tetragonal ZnHgS2 (No. 123) by PBE → lowest optical phonon at the zone centre (negative if imaginary) -99.02 cm⁻¹
trigonal lanthanum yttriate (LaYO3) (No. 156) by PBEsol → lowest optical phonon at the zone centre (negative if imaginary) 119.6 cm⁻¹, mean lattice thermal conductivity at 300 K 4.950 W/(m K), lattice thermal conductivity across the c axis at 300 K 4.892 W/(m K), lattice thermal conductivity along the c axis at 300 K 5.065 W/(m K), mean lattice thermal conductivity at 300 K with a single isotope of each element 4.951 W/(m K)
wurtzite MgSe (P63mc) by PBEsol → lowest optical phonon at the zone centre (negative if imaginary) 53.81 cm⁻¹, mean lattice thermal conductivity at 300 K 16.50 W/(m K), lattice thermal conductivity across the c axis at 300 K 15.31 W/(m K), lattice thermal conductivity along the c axis at 300 K 18.88 W/(m K), mean lattice thermal conductivity at 300 K with a single isotope of each element 17.63 W/(m K)
tetragonal W2TeO9 (No. 123) by PET-OMat-S (machine-learned potential) → lowest optical phonon at the zone centre (negative if imaginary) 35.06 cm⁻¹
rock salt hafnium(IV) carbide (No. 225), +3% uniaxial strain along [001] by PBEsol → lowest optical phonon at the zone centre (negative if imaginary) 365.4 cm⁻¹, resistivity from phonons at 300 K (in the basal plane) 14.15 μΩ cm, resistivity from phonons at 300 K (along c) 17.13 μΩ cm, electron-phonon coupling constant λ 0.196, electrons' mean free path at 300 K 21.01 nm [lab value: unstrained HfC (Fm-3m): resistivity 37 μΩ cm (298 K); unstrained HfC (cubic, Fm-3m): resistivity 40 μΩ cm (293 K)]
tetragonal BAlSb2 (No. 115) by PBEsol → lowest optical phonon at the zone centre (negative if imaginary) 72.32 cm⁻¹
rhombohedral cadmium dichloride (CdCl2) (No. 166), +2.4% uniaxial strain along [11-20], other dimensions held by PBE+D4 → lowest optical phonon at the zone centre (negative if imaginary) 122.1 cm⁻¹
orthorhombic Pb2ZrSnO6 (No. 25) by MACE-MPA-0 (machine-learned potential) → lowest optical phonon at the zone centre (negative if imaginary) -65.34 cm⁻¹
cubic AlP3N4 (No. 215) by PBEsol → lowest optical phonon at the zone centre (negative if imaginary) -625.7 cm⁻¹
trigonal VZr2N3 (No. 164) by PET-OMAD-S (machine-learned potential) → lowest optical phonon at the zone centre (negative if imaginary) 149.7 cm⁻¹
tetragonal NbZrTi2N4 (No. 123) by PET-OMat-S (machine-learned potential) → lowest optical phonon at the zone centre (negative if imaginary) 116.0 cm⁻¹
defect chalcopyrite cadmium indium selenide (No. 82) by PBEsol → lowest optical phonon at the zone centre (negative if imaginary) 57.02 cm⁻¹, mean lattice thermal conductivity at 300 K 3.383 W/(m K), lattice thermal conductivity across the c axis at 300 K 3.091 W/(m K), lattice thermal conductivity along the c axis at 300 K 3.965 W/(m K), mean lattice thermal conductivity at 300 K with a single isotope of each element 3.432 W/(m K)
trigonal GaAlAs2 (No. 156), at 8 GPa by PBEsol → lowest optical phonon at the zone centre (negative if imaginary) 45.13 cm⁻¹, mean lattice thermal conductivity at 300 K 25.78 W/(m K), lattice thermal conductivity across the c axis at 300 K 27.07 W/(m K), mean lattice thermal conductivity at 300 K with a single isotope of each element 26.11 W/(m K) [lab value: Al0.5Ga0.5As (alloy, F-43m) at ambient pressure: thermal conductivity 11 W/(m K) (alloy)]
anatase TiO2 (I41/amd) by PBEsol → lowest optical phonon at the zone centre (negative if imaginary) 134.7 cm⁻¹
Cu3Au-type NiPt3 by EAM (force field) (remark: not the ground state) → lowest optical phonon at the zone centre (negative if imaginary) 105.8 cm⁻¹
tetragonal GeSnC2 (No. 115) by PBEsol → lowest optical phonon at the zone centre (negative if imaginary) 167.2 cm⁻¹, mean lattice thermal conductivity at 300 K 119.6 W/(m K), lattice thermal conductivity across the c axis at 300 K 128.6 W/(m K), lattice thermal conductivity along the c axis at 300 K 101.5 W/(m K), mean lattice thermal conductivity at 300 K with a single isotope of each element 240.8 W/(m K)
fluorite-type platinum dialuminide, at 4.5 GPa by PET-OMat-S (machine-learned potential) → lowest optical phonon at the zone centre (negative if imaginary) 237.8 cm⁻¹
tetragonal HfTiN2 (No. 129) by PBEsol → lowest optical phonon at the zone centre (negative if imaginary) 116.9 cm⁻¹, resistivity from phonons at 300 K (in the basal plane) 23.48 μΩ cm, resistivity from phonons at 300 K (along c) 27.21 μΩ cm, electron-phonon coupling constant λ 1.005, electrons' mean free path at 300 K 3.401 nm
HgZn3S2Se2 (P3m1) by PBE+D4 → lowest optical phonon at the zone centre (negative if imaginary) 26.51 cm⁻¹
alpha-diplatinum silicide, at 1.5 GPa by r2SCAN → lowest optical phonon at the zone centre (negative if imaginary) 138.9 cm⁻¹, resistivity from phonons at 300 K (in the basal plane) 4.564 μΩ cm, resistivity from phonons at 300 K (along c) 3.475 μΩ cm, electron-phonon coupling constant λ 0.265, electrons' mean free path at 300 K 36.59 nm [lab value: Pt2Si (I4/mmm): resistivity 35.2 μΩ cm (film, 295 K, four-point probe)]
hexagonal TaMoC2 (No. 187) by PBEsol → lowest optical phonon at the zone centre (negative if imaginary) 160.6 cm⁻¹, resistivity from phonons at 300 K (in the basal plane) 23.83 μΩ cm, resistivity from phonons at 300 K (along c) 62.37 μΩ cm, electron-phonon coupling constant λ 0.602, electrons' mean free path at 300 K 3.837 nm
hexagonal Ta2MoN3 (No. 187) by r2SCAN → lowest optical phonon at the zone centre (negative if imaginary) 120.1 cm⁻¹
GaSbBP3 (P3m1) by PET-OMat-S (machine-learned potential) → lowest optical phonon at the zone centre (negative if imaginary) 46.12 cm⁻¹
TiW2 (I4/mmm) by r2SCAN → lowest optical phonon at the zone centre (negative if imaginary) 145.5 cm⁻¹
rhombohedral GeSi3C3Sn (No. 160) by PBEsol → lowest optical phonon at the zone centre (negative if imaginary) 61.40 cm⁻¹
wurtzite boron monophosphide (No. 186) by PBEsol → lowest optical phonon at the zone centre (negative if imaginary) 209.7 cm⁻¹, mean lattice thermal conductivity at 300 K 436.4 W/(m K), lattice thermal conductivity across the c axis at 300 K 467.4 W/(m K), lattice thermal conductivity along the c axis at 300 K 374.4 W/(m K), mean lattice thermal conductivity at 300 K with a single isotope of each element 476.6 W/(m K) [lab value: BP (F-43m): thermal conductivity 490 W/(m K) (295 K, time-domain thermoreflectance), thermal conductivity 540 W/(m K); BP (zincblende, F-43m): thermal conductivity 4.6 W/(cm K)]
orthorhombic In2GaN2As (No. 44) by PBE → lowest optical phonon at the zone centre (negative if imaginary) 80.01 cm⁻¹
Cs2GeH6 (Fm-3m) by PET-MAD-S 1.6+D3(BJ) (machine-learned potential) → lowest optical phonon at the zone centre (negative if imaginary) 68.37 cm⁻¹
cubic WIrGe2 (No. 225) by r2SCAN → lowest optical phonon at the zone centre (negative if imaginary) 113.0 cm⁻¹, electron-phonon coupling constant λ 0.862, electrons' mean free path at 300 K 3.854 nm
tetragonal Ti2VCN2 (No. 139) by r2SCAN → lowest optical phonon at the zone centre (negative if imaginary) 227.3 cm⁻¹
trigonal TiWC (No. 156) by r2SCAN → lowest optical phonon at the zone centre (negative if imaginary) 179.5 cm⁻¹
low cristobalite (silicon(IV) oxide), +6.75% shear strain between [001] and [100] by LDA → lowest optical phonon at the zone centre (negative if imaginary) 33.45 cm⁻¹, mean electronic relative permittivity 2.321, long-wavelength refractive index (mean over directions) 1.524 [lab value: unstrained SiO2 (P41212): electronic permittivity 2.2 (along c); unstrained SiO2 (low-temperature cristobalite, P41212): refractive index 1.485 (at 589 nm, mean index)]